[EAM (force field)] Al3Ta2Ti2 [R-3m]: cell volume per atom = 18.2 Å³ per atom
[DFT-r2SCAN] ErP [Fm-3m]: cell volume per atom = 22.0 Å³ per atom
[r²SCAN+rVV10] CsSb4O6I [P6/mmm]: cell volume per atom = 23.1 Å³ per atom
[DFT-r2SCAN] La2Ni3Si [Fmmm]: cell volume per atom = 19.8 Å³ per atom
[DFT-r2SCAN] YAu2Zn6 [P4/mmm]: cell volume per atom = 17.0 Å³ per atom
[OFR2] Ag2LaSb2Sr [P-3m1]: cell volume per atom = 27.0 Å³ per atom
[r²SCAN+rVV10] Cl2Cu2ITl [P2_1/m]: cell volume per atom = 24.5 Å³ per atom
[DFT-r2SCAN] Cs2F5NaNbO [I4mm]: cell volume per atom = 17.4 Å³ per atom
[DFT-r2SCAN] Fr2O7S2 [P-1]: cell volume per atom = 20.4 Å³ per atom
[DFT-PBEsol] FeGaSnZr6 [P-6], (0001)-plane biaxial strain: -2%: cell volume per atom = 19.7 Å³ per atom
[DFT (LDA)] GaAl2N3 [I-4m2], at 6 GPa: cell volume per atom = 10.4 Å³ per atom
[DFT-HSE06] NTi6 [P-31m], (0001)-plane biaxial strain: +1.5%: cell volume per atom = 15.5 Å³ per atom
[SG4] Zr4AlC2As [P-6m2]: cell volume per atom = 16.5 Å³ per atom
[DFT-HSE06] Ag3NaTe4Zr [P-43m]: cell volume per atom = 33.2 Å³ per atom
[Stillinger-Weber (force field)] Cd2Zn5S4Se3 [R3m]: cell volume per atom = 22.4 Å³ per atom
[r²SCAN+rVV10] C10H7NO2 [P-1]: cell volume per atom = 9.5 Å³ per atom [observed: volume = 10.24 Å³/atom (193 K, diffraction)]
[DFT-r2SCAN] C2Ca2HfMnN2 [P6_3/mmc]: cell volume per atom = 12.7 Å³ per atom
[DFT-r2SCAN] CdSe7Zn6 [R3m]: cell volume per atom = 23.5 Å³ per atom
[DFT-HSE06] GaO4V [Cmcm], uniaxial strain ε = -1.5% along [100]: cell volume per atom = 11.5 Å³ per atom
[DFT-r2SCAN] As3Ga2In4P3 [P3m1], at 2 GPa: cell volume per atom = 24.5 Å³ per atom
[r²SCAN+U] Cs2O3V [Cmcm]: cell volume per atom = 22.7 Å³ per atom
[DFT-r2SCAN] Cs5Tl9 [P-62m]: cell volume per atom = 43.1 Å³ per atom
[r²SCAN+U] Ba4Co3GdO12 [Cm]: cell volume per atom = 13.7 Å³ per atom
[DFT (LDA)] CdInO4Sc [Imma]: cell volume per atom = 13.1 Å³ per atom
[DFT-PBEsol] Se2SnZn [I-42d]: cell volume per atom = 24.5 Å³ per atom
[PET-OMat-S (machine-learned potential)] Ta2ZrMoC4 [Pmmm]: cell volume per atom = 11.4 Å³ per atom
[rVV10] C14H14N4O6 [P-1], uniaxial strain ε = +2.4% along [010]: cell volume per atom = 8.8 Å³ per atom [observed: unstrained C14H14N4O6 (P-1): volume = 9.12 Å³/atom (100 K, diffraction)]
[SevenNet-0 (machine-learned potential)] Al3Ga2N3P2 [R3m]: cell volume per atom = 14.3 Å³ per atom
[DFT-r2SCAN] As2N2NpPu2 [C2/m]: cell volume per atom = 19.7 Å³ per atom
[r²SCAN+rVV10] BeCsHoS3 [Cmcm]: cell volume per atom = 25.4 Å³ per atom
[DFT-r2SCAN] Cd2Ir2O7 [Fd-3m]: cell volume per atom = 11.8 Å³ per atom
[vdW-DF-cx] ISbSe [Pnma]: cell volume per atom = 30.8 Å³ per atom [observed: volume = 31.15 Å³/atom (diffraction)]